AsCsF$_6$Fe [C2, No. 5] was studied in r2SCAN+U, where its hull distance equals 118 meV atom⁻¹ and its crystallographic density D$_x$ equals 3.67 g/cm^3.
Ge$_4$Ni$_{15}$Sc [P4/mmm, No. 123] was studied in r2SCAN, where its spontaneous magnetization equals 0.066 T and its spin polarization P at the Fermi energy equals -56 %.
Within r2SCAN, Mg at the Zn position (next to 6 Cu and 8 Zn) in Cu$_4$Zn$_3$ [I4/mmm, No. 139] (1 of 15 replaced) is found to have a substitutional energy of 0.04 eV.
Within r2SCAN+U, FeO$_{10}$TaY$_4$ [Pmc2$_1$, No. 26] is found to have an E$_{form}$ of -3.27 eV atom⁻¹.
AsAu$_5$Mg [P4/mmm, No. 123] was studied in r2SCAN, where its mean atomic volume equals 18.6 Å³ per atom.
Sr3Mg4Sn4 [Immm] was studied in r2SCAN, where its plasma frequency equals 1.45 eV, its square root of the mean-square Fermi velocity equals 4.16 ×10⁵ m/s, its λ × ρ$_0$ equals 105 ×10⁻¹⁶ Ω m², its plasma frequency along the direction where it is lowest equals 0.68 eV, its highest plasma frequency ω$_p$ in any direction equals 2.04 eV and its product of bulk resistivity and mean free path (ρ$_{0λ}$) along the optimal axis equals 61.4 ×10⁻¹⁶ Ω m².
C$_{13}$H$_{10}$ClFO$_3$S$_2$ [P-1, No. 2] was studied in r2SCAN+rVV10, where its n-type DOS effective mass equals 3.8 m_e, its effective conduction band density of states (300 K) equals 1.8e+20 cm⁻³, its CB1–CB2 separation equals 0.28 eV, its effective mass of a hole (m*$_h$) equals 10 m_e, its hole DOS mass m$_{dh}$ equals 8.4 m_e and its N$_V$ (300 K) equals 6.1e+20 cm⁻³.
Within r2SCAN, kappa-Hf$_9$Mo$_4$P is found to have a Hf 5d partial density of states at the Fermi level per eV per Hf atom of 0.54, a Mo 4d partial density of states at the Fermi level per eV per Mo atom of 0.54 and a P 3p partial density of states at the Fermi level per eV per P atom of 0.052.
KO4Cl [I-42m] was studied in OFR2, where its mean atomic volume equals 16.4 Å³ per atom. Experiment gives KO4Cl (Pnma) a volume of 14.80 Å³/atom (120 K, diffraction).
The (001) surface of LiZr2N3 [Cmcm] was studied in r2SCAN, where its VBM depth below vacuum equals 4.60 eV.
LuCuO2 [R-3m] was studied in r2SCAN's harmonic phonons, and in part a learned potential's expansion of a structure that it relaxed and DFT didn't, where its zero-point renormalisation (ZPR) of the bandgap using r2SCAN phonons equals -369 meV, its E$_g$(300 K) − E$_g$(static) with r2SCAN phonons equals -542 meV and its dE_g/dT near 300 K (r2SCAN phonons) equals -0.856 meV/K.
Within r2SCAN, Ag$_2$Au$_3$Ba$_2$ [Cmcm, No. 63] is found to have a width of the photon-energy range with hyperbolic dispersion of 0.00 eV and an average interband ε₂ between 800 and 2500 nm of 30.
Within r2SCAN+U, Y5Co2O12 [P1] is found to have a Neel temperature of 4.3 K, a T$_{MF}$ of 21 K, a Weiss temperature θ$_W$ of 2.8 K, an energy width of the spin-wave spectrum of 13 meV, a largest spin-wave velocity of 1.4 km s⁻¹ and a lowest magnon velocity of 0.35 km s⁻¹.
EuRu$_4$Sb$_{12}$ [Im-3, No. 204] was studied in r2SCAN+rVV10, corrected for spin-orbit coupling, where its E$_{form}$ equals -0.37 eV atom⁻¹.
Within r2SCAN+rVV10, La3In5S12 [Ia-3d] is found to have a shear modulus of 25.1 GPa, a modulus of elasticity in tension of 67.4 GPa, a ν of 0.34, a crystallographic density D$_x$ of 4.58 g/cm^3, a bulk modulus under hydrostatic loading of 70.6 GPa and an elastic anisotropy (universal index) of 0.18.
NSn$_2$Zn [P6$_3$/mmc, No. 194] was studied in PBEsol, where its bulk elastic modulus equals 67 GPa.